## rhombohedral TmB3O6 (space group R3, #146)
DFT (PBE) results
mass per unit volume: 6.07 g/cc

## tetragonal NiFeTi2 (space group P4/mmm, #123)
DFT (r2SCAN) results
mass per unit volume: 6.55 g/cc
energy relative to competing phases: 21 meV/atom
cohesive energy per atom: 4.96 eV/atom
Fermi-level density of states: 0.92 per eV per atom

## hexagonal Cu2La (space group P6/mmm, #191), under 5 GPa pressure
DFT (PBEsol) results
min. optical phonon freq. at Γ (imag. as negative): 126.4 cm⁻¹

## orthorhombic Zn2Cd2SeS3 (space group Fmm2, #42)
DFT (PBE) results
theoretical energy gap: 1.13 eV

## tetragonal MoCuLiO4 (space group I-4, #82)
DFT (r2SCAN) results
ΔH_f: -1.81 eV/atom

## K21Na19Cl40 (space group Imm2)
r2SCAN+rVV10 results
magnetization M: 0.00 μB per atom

## monoclinic Hg2MoO4 (mercurous molybdate) (space group C2/c, #15)
a learned potential, harmonic, on a structure that the potential relaxed and DFT didn't results
minimum optical mode frequency at Γ from a machine-learning force field (MLFF, imaginary modes negative): 33 cm⁻¹
highest zone-centre mode wavenumber from an ML force field neglecting LO/TO splitting: 904 cm⁻¹
MLIP-predicted frequency of the softest cell-doubling mode (negative for an unstable mode): 6 cm⁻¹
frequency of the most unstable phonon mode with a machine-learned interatomic potential (negative, or 0 if all modes are stable): 0 cm⁻¹
highest phonon frequency from a machine-learned interatomic potential: 910 cm⁻¹
mean phonon frequency ⟨ω⟩ (MLIP): 299 cm⁻¹

## triclinic Fe2K3S4 (space group P1, #1)
DFT (r2SCAN) results
ΔH_f: -1.08 eV/atom

## cubic Be2CuRh (space group Fm-3m, #225)
DFT (r2SCAN) results
magnetization M: 0.00 μB per atom

## VF2 (space group P42/mnm), neutral H interstitial, under +0.5% of biaxial strain in the (001) plane, 24-atom cell
DFT (PBEsol) results
total spin moment m_s of the cell: 23 Bohr magnetons

## orthorhombic PtPdSi (space group Pnma, #62)
DFT (r2SCAN) results
ΔH_f: -0.75 eV/atom

## rhombohedral YI9 (space group R-3c, #167)
r2SCAN+rVV10 results
mass per unit volume: 4.53 g/cc
cohesive energy per atom: 2.29 eV/atom

## rhombohedral Ga3Li2SbO8 (space group R-3m, #166)
DFT (r2SCAN) results
lattice thermal conductivity along the most conductive direction at 300 K (BTE, r2SCAN): 15.28 W m⁻¹ K⁻¹
phonon mean free path at which the normalized cumulative κ_L reaches 0.5 (BTE with r2SCAN, T = 300 K): 63.7 nm
κ_L (avg., isotopically pure, 300 K, r2SCAN-BTE): 14.01 W m⁻¹ K⁻¹
four-phonon scattering fraction for heat-carrying modes at 300 K from the Boltzmann transport equation with r2SCAN: 3 %

## tetragonal Ru2SrP2 (space group I4/mmm, #139)
PET-OMAD-S (machine-learned potential) results
volume: 17.7 Å^3/atom

## HfO2: monoclinic HfO2 with 1 Ag, 1 F and 1 H added, in charge state +2, structure 72155e
DFT (r2SCAN) results
E_rel (start = 0): -0.28 eV

## rutile SnO2 (space group P42/mnm), at 1.5 GPa
hybrid DFT (HSE06) results
theoretical direct gap E_g,dir: 2.720 eV
expt.: SnO2 (P42/mnm): band gap = 3.6 eV (n-type)

## hexagonal Ti2CS (space group P63/mmc, #194)
PET-OMAD-S (machine-learned potential) results
volume: 12.1 Å^3/atom
expt.: volume = 12.49 Å³/atom (diffraction)

## Zr2Mo2CN (space group I-4m2)
DFT (r2SCAN) results
volume: 14.4 Å^3/atom

## tetragonal RbCsH2 (space group P4/mmm, #123)
DFT (LDA) results
bulk modulus: 13 GPa

## monoclinic InSb2S4Cl (space group C2/m, #12)
DFT (r2SCAN) results
effective mass of electrons: 0.45 m₀

## LuCo4In (space group F-43m), double counting: fixed, kelvin: 600
PBEsol+DMFT at 600 K with a fixed double counting results
magnetic-ion contribution to the states at the poorer edge of the DMFT gap (0 if there is no gap or a wide band sets it): 0.0 %

## TaN (space group P-62m)
derived from r2SCAN and from harmonic phonons (PBEsol) results
C_V per unit volume at 298 K from PBEsol harmonic phonons: 2.61 MJ/(m³·K)

## tetragonal ZnAs2O4 (zinc metaarsenite) (space group P42/mbc, #135)
DD-r2SCANH with spin-orbit coupling results
smallest vertical gap relative to the band gap E_g, both from DD-r2SCANH: 0.07 eV

## hexagonal Pt3Ni2Ca (space group P6/mmm, #191)
DFT (r2SCAN) results
ΔH_f: -0.50 eV/atom

## MoCr2Si6 (space group I4/mmm), no spin
DFT (PBE) results
ΔH_f: -0.40 eV/atom

## zinc-blende boron phosphide, uniaxial [111] strain of +1.5%, laterally clamped
DFT (r2SCAN) results
theoretical energy gap: 1.41 eV
expt.: unstrained BP (adamantine, F-43m): band gap = 2.0 eV (300 K)

## ScHI2 (space group R3m)
r2SCAN+D4 results
magnetization M: 0.00 μB per atom

## tetragonal TiO(SO4) (titanyl sulfate) (space group P4/nmm, #129), spin polarization neglected
r2SCAN+U results
mass per unit volume: 3.27 g/cc
expt.: TiO(SO4) (phase not stated): density = 2.96 g/cm³

## rhombohedral Al2In3NSb4 (space group R3m, #160)
PET-MAD-S 1.6 (machine-learned potential) results
min. optical phonon freq. at Γ (imag. as negative): -210.1 cm⁻¹

## orthorhombic BiAgK2 (space group Cmcm, #63)
DFT (r2SCAN) results
mass per unit volume: 4.58 g/cc
energy relative to competing phases: -20 meV/atom
cohesive energy per atom: 2.14 eV/atom

## tetragonal BiPb3Pt (space group P42/mnm, #136)
r2SCAN+rVV10 results
ΔH_f: -0.16 eV/atom

## orthorhombic WSn3O8 (space group Immm, #71)
DFT (PBEsol) results
transverse sound velocity v_t of the polycrystalline aggregate: 3.279 km/s
elastic Debye temperature θ_D: 471.4 K